Simulation summary

Calculations on Hf₄Co₇Ge₆ (#229) (-1.5% biaxial strain in the (110) plane) with DFT-PBE (remark: doubtful) yield a mean in-plane stress σ∥ (positive = tensile) of -5.707 GPa.

Calculations on CuMn2O4 (P2/m) with r2SCAN+rVV10 yield a ρ of 4.60 g/cc, an energy relative to competing phases of 65 meV atom⁻¹ and an atomisation energy per atom of 4.92 eV/atom. In experiments on CuMn2O4 (Fd-3m), the density is 5270 kg/m³.

Calculations on Sn₃PtS₆Se₂ (#8) (at 2 GPa) with r2SCAN+D3(BJ) yield a largest Sn–ligand distance in the first coordination shell of 2.672 Å and a relative volume variation of -5.463 %.

With r2SCAN+rVV10, we obtain for platinum(II) iodide (#148) a ΔHf of -0.06 eV/atom. As measured, PtI2 (phase not stated) has a formation enthalpy of -17.15 kJ/mol (298 K).

Calculations on V₃MoO₆ (#146) with r2SCAN+U yield a ρ of 5.40 g/cc and an energy relative to competing phases of 9 meV atom⁻¹.

Calculations on orthorhombic TiNiSi (#62) (-1.5% biaxial strain in the (001) plane) with DFT-PBEsol yield a largest Si–ligand distance in the first coordination shell of 2.585 Å and an εzz (z normal to the (001) plane) of 1.074 %.

Calculations on Mg₂VN₃ (#36) (temperature: 300, grain: 20, mass of: Mg, mass: 65.4) with Boltzmann equation in r2SCAN, with Mg's mass set to 65.4 yield a relative coherence contribution to the lattice thermal conductivity at 300 K (BTE, r2SCAN, one element's mass changed) of 1 %, a four-phonon contribution to the total scattering rate of heat-carrying phonons at 300 K with one element's mass modified (BTE, r2SCAN) of 4 %, a mean free path Λ50 at which the normalized cumulative κ_lat reaches 0.5 (r²SCAN BTE, one element's mass modified, T = 300 K) of 125.3 nm, a lattice thermal conductivity along the a axis at 300 K from the Boltzmann transport equation in r2SCAN with the atomic mass of one element changed of 19.48 W/(m K), a b-direction κph at 300 K from the Peierls–Boltzmann equation at the r²SCAN level, with one element assigned a different atomic mass of 22.12 W/(m K) and a r²SCAN Boltzmann transport lattice thermal conductivity κ_lat along c at 300 K with an artificial mass for one element of 21.82 W/(m K).

With PET-OMat-S (machine-learned potential), we obtain for GeSi₃ (#156) (-0.8% biaxial strain in the (0001) plane) a directionally averaged lattice thermal conductivity κL at 300 K of 66.51 W/(m K), a κ_lat ⊥ c at 300 K of 73.49 W/(m K), a c-axis κ_lat at 300 K of 52.53 W/(m K) and a directionally averaged lattice thermal conductivity at 300 K without isotope scattering of 75.01 W/(m K). As measured, Si0.75Ge0.25 (alloy, amorphous) has a thermal conductivity of 0.76 W/(m K) (298 K, cross-plane, sputtered film) and a thermal conductivity of 0.76 W/(m K) (film, differential 3-omega).

With r2SCAN+U, we obtain for CsVF4 (P4/mbm) (remark: the magnetic order is undecided) a maximum local magnetic moment of 1.52 μ_B, a magnetization of 0.24 T and an energy of the lowest non-ferromagnetic order relative to the ferromagnetic state of 0.0 meV per magnetic atom.

With anisotropic Eliashberg theory in PBEsol, we obtain for LiTiRuGe (F-43m) a critical temperature within the anisotropic Migdal–Eliashberg formalism of 13.1 K.

With PET-OMAD-S (machine-learned potential), we obtain for cadmium selenide (#194) a ΔHf of -0.44 eV/atom. Experimentally, CdSe (α, P63mc) has a formation enthalpy of -139 kJ/mol (298.15 K, from vapour pressure at 813-1013 K, Knudsen effusion).

Calculations on a sheet of tetragonal BiOCl (P4/nmm) (2 layers) with PBE+D3(BJ) yield an energy of cleavage of 0.44 J m⁻².

With DFT-PBEsol, we obtain for zincblende boron phosphide (-3% biaxial strain in the (111) plane) a minimum optical phonon frequency ω_min at the Γ point (imaginary modes negative) of 834.8 cm-1, a directionally averaged lattice thermal conductivity κL at 300 K of 656.9 W/(m K), a κ_lat ⊥ c at 300 K of 675.5 W/(m K), a c-axis κ_lat at 300 K of 619.7 W/(m K) and a directionally averaged lattice thermal conductivity at 300 K without isotope scattering of 764.2 W/(m K). In experiments on unstrained BP (F-43m), the thermal conductivity is 490 W/(m K) and the thermal conductivity is 490 W/(m K) (295 K, time-domain thermoreflectance).

With DFT-PBEsol, we obtain for Ga3Ni2 (P-3m1) (remark: without LO-TO splitting) an ω_max(Γ) of 270 cm-1.

Calculations on stannous fluoride (#39) with a learned potential, on a structure that the potential relaxed and DFT didn't yield a MLIP-relaxed volume (no DFT relaxation) of 17.60 Å^3/atom, a formation energy from a machine-learning potential on its own relaxed structure without DFT relaxation of -2.313 eV/atom and an energy relative to competing phases from a machine-learning potential, on a geometry optimized with the potential but not with DFT of 55 meV atom⁻¹. In experiments on SnF2 (P212121), the volume is 18.11 Å³/atom (diffraction). In experiments on SnF2 (monoclinic, C2/c), the formation enthalpy is -649 kJ/mol, or -2.24 eV/atom.

With GFN1-xTB (tight binding), we obtain for c-silicon a volume per atom of 22.0 Å^3/atom. Experiment gives it a volume of 20.02 Å³/atom (diffraction).

With PBEsol+DMFT at 600 K, we obtain for CaCu₂MnO₆ (#12) (double counting: following, kelvin: 600) a minimum of the magnetic-ion character at the VBM and at the CBM (DMFT, 0 if gapless or if the gap is set by a wide band) of 32 %.

Calculations on Ag₂Cd₅In₄Se₁₂ (#23) with r2SCAN+rVV10 yield a ρ of 5.58 g/cc, an energy relative to competing phases of 5 meV atom⁻¹ and an atomisation energy per atom of 3.07 eV/atom.

Calculations on BaPb₃Cl₈ (#6) with r2SCAN+rVV10 yield a ΔHf of -1.85 eV/atom.

With DFT (r2SCAN), we obtain for ReTcB₄ (#59) a ρ of 10.04 g/cc, an energy relative to competing phases of -3 meV atom⁻¹, an atomisation energy per atom of 6.90 eV/atom and a total DOS at the Fermi energy of 0.21 per eV per atom.

Calculations on Re3Cl13 (P1) with r2SCAN+rVV10 yield a maximum local magnetic moment of 0.63 μ_B, a magnetization of 0.00 T and an energy of the lowest non-ferromagnetic order relative to the ferromagnetic state of -38 meV per magnetic atom.

Calculations on Al₃AsSb₂ (#156) with GW (G₀W₀@LDA) yield a computed bandgap of 0.77 eV.

With hybrid DFT (HSE06), we obtain for InSnTe (R-3m) a computed bandgap of 0.33 eV.

With r2SCAN+rVV10, we obtain for CdBr (#139) a magnetic moment of 0.00 μB per atom.